First-principles data

DFT (PBE) run on zinc-blende BeS [F-43m], -1.5% uniaxial strain along [111] finished: average volume per atom = 14.4 A^3/atom
DFT (r2SCAN) run on Nb6HgPb intermetallic [Pm-3] finished: average volume per atom = 18.8 A^3/atom
r²SCAN+rVV10 run on O7 P4 S1 [P1] finished: average volume per atom = 14.9 A^3/atom
PET-OMat-S (machine-learned potential) run on C4 Ge1 Si1 Sn2 [P3m1], superlattice with 3/3 periodicity finished: average volume per atom = 13.9 A^3/atom
r²SCAN+rVV10 run on K1 N2 Na1 O6 [R-3] finished: average volume per atom = 13.7 A^3/atom
DFT (PBE) run on Al1 As1 Ga1 Sb1 [Pm], superlattice with 3/3 periodicity finished: average volume per atom = 26.8 A^3/atom
DFT (PBE) run on TiSiC2 [P-4m2] finished: average volume per atom = 11.8 A^3/atom
r²SCAN+D3 run on prussic acid [Imm2] finished: average volume per atom = 12.8 A^3/atom
rev-vdW-DF2 run on SnCl3F [P63/m] finished: average volume per atom = 27.9 A^3/atom
DFT (PBE) run on PrCo2Ge2 [I4/mmm], no spin finished: average volume per atom = 16.9 A^3/atom
DFT (PBEsol) run on rock-salt niobium(IV) carbide [Fm-3m], P = 2 GPa finished: average volume per atom = 10.9 A^3/atom [measured: NbC (Fm-3m) at ambient pressure: volume = 11.16 Å³/atom (diffraction)]
DFT (PBEsol) run on wurtzite aluminum nitride, biaxial ε_∥ = +3%, (0001) plane finished: average volume per atom = 10.9 A^3/atom [measured: unstrained AlN (P63mc): volume = 10.43 Å³/atom (diffraction)]
DFT (r2SCAN) run on Li3Pt intermetallic [P6_3/mmc] finished: average volume per atom = 14.0 A^3/atom
DFT (r2SCAN) run on MgIr2Al [P4/mmm] finished: average volume per atom = 14.0 A^3/atom
DFT (r2SCAN) run on Na2O [Pnma] finished: average volume per atom = 15.9 A^3/atom [measured: Na2O (Fm-3m): volume = 14.25 Å³/atom (diffraction)]
PW91 run on AuGa2 intermetallic [Fm-3m] finished: average volume per atom = 20.4 A^3/atom [measured: volume = 18.57 Å³/atom (diffraction)]
DFT (r2SCAN) run on Ta2VN3 [P-6] finished: average volume per atom = 10.7 A^3/atom
DFT-LDA run on bismuth phosphide [Cmc2_1] finished: average volume per atom = 24.5 A^3/atom
DFT-LDA run on rock-salt cadmium(II) oxide finished: average volume per atom = 12.6 A^3/atom [measured: volume = 12.94 Å³/atom (diffraction)]
DFT (r2SCAN) run on stannous tungstate [Cmc2_1] finished: average volume per atom = 13.8 A^3/atom [measured: SnWO4 (Pnna): volume = 13.65 Å³/atom (diffraction)]
DFT (PBEsol) run on Y2PtZn intermetallic [Fm-3m] finished: average volume per atom = 21.1 A^3/atom
r²SCAN+U run on cobalt iron fluoride CoFeF6 [P-1] finished: average volume per atom = 12.7 A^3/atom
DFT (r2SCAN) run on Mn2 O6 Sb1 [P4_2/mnm] finished: average volume per atom = 10.4 A^3/atom
DFT (r2SCAN) run on monoclinic strontium dicarbide finished: average volume per atom = 19.3 A^3/atom [measured: volume = 19.25 Å³/atom (diffraction)]